First-principles data

SnMgRbTe3 in P21/m; r²SCAN+rVV10; formation energy -0.76 eV per atom
BiTaO4 in P-1; HSE06 hybrid DFT; computed band gap 4.12 eV [experimental value: band gap = 2.77 eV (powder, UV-visible diffuse reflectance)]